DFT results

Pb3CdSnS5 (space group No. 160)
functional: DFT-r2SCAN
ΔH_f: -0.6 eV/atom

In2Al3N5 (space group Pna21)
functional: DFT-r2SCAN
ΔH_f: -1.0 eV/atom

Y5ScAl3 (space group P-62m)
functional: DFT-r2SCAN
ΔH_f: -0.3 eV/atom

antifluorite Li2Te (space group Fm-3m)
functional: rev-vdW-DF2
ΔH_f: -1.1 eV/atom
experiment: formation enthalpy = -85 kcal/mol (298 K)

Ta2NbCo6Cu3 (space group No. 71)
functional: PET-OMat-S (machine-learned potential)
ΔH_f: -0.1 eV/atom

Sr2CoRh (space group No. 10)
functional: DFT-r2SCAN
ΔH_f: -0.1 eV/atom

NiAs-type barium monoxide
functional: r2SCAN0
ΔH_f: -2.7 eV/atom
experiment: BaO (Fm-3m): formation enthalpy = -548 kJ/mol (quoted experimental value)

YAg6Al6 (space group No. 71)
functional: DFT-r2SCAN
ΔH_f: -0.2 eV/atom

CsLiAm2O4 (space group No. 63)
functional: DFT-r2SCAN
ΔH_f: -2.6 eV/atom

CuPtO2 (space group No. 47)
functional: r2SCAN+U
ΔH_f: -0.7 eV/atom

calcium sulfate hemihydrate (Ca2(SO4)2·H2O) (space group No. 5)
functional: DFT-r2SCAN
ΔH_f: -2.1 eV/atom

BaCa2PSb (space group No. 99)
functional: WC
remark: doubtful: it includes the strain energy of another functional's geometry
ΔH_f: -1.0 eV/atom